Computed values

LaNbO4 (P2/c); r2SCAN meta-GGA; La-site V_zz: -5.51 ×10²¹ V/m²; η_Q(La): 0.24; magnitude of e²qQ/h at the La site: 27.4 MHz; maximum lanthanum nuclear quadrupole resonance (NQR) frequency: 5.84 MHz; Nb-site V_zz: -11.0 ×10²¹ V/m²; η_Q(Nb): 0.15 [lab value: LaNbO4 (C2/c): field gradient asymmetry 0.44 (for La, by nuclear magnetic resonance, on a powder), quadrupole coupling 36 MHz (for La, for ¹³⁹La, by nuclear magnetic resonance, on a powder)]
Pd4ScSb (C2/m); r2SCAN meta-GGA; Sc-site V_zz: 0.69 ×10²¹ V/m²; η_Q(Sc): 0.79; magnitude of e²qQ/h at the Sc site: 3.66 MHz; maximum scandium nuclear quadrupole resonance (NQR) frequency: 0.734 MHz; Sb-site V_zz: -11.2 ×10²¹ V/m²; η_Q(Sb): 0.73
Ga2Cu2IrNiTi2 (P-4m2); r2SCAN meta-GGA; Ti-site V_zz: -1.58 ×10²¹ V/m²; η_Q(Ti): 0.97; magnitude of e²qQ/h at the Ti site: 9.45 MHz; maximum titanium nuclear quadrupole resonance (NQR) frequency: 1.82 MHz; Ni-site V_zz: -0.15 ×10²¹ V/m²; η_Q(Ni): 0.00
C11H16N2O4S (P21); r2SCAN+rVV10; S-site V_zz: -26.8 ×10²¹ V/m²; η_Q(S): 0.62; magnitude of e²qQ/h at the S site: 45.0 MHz; maximum sulfur nuclear quadrupole resonance (NQR) frequency: 23.9 MHz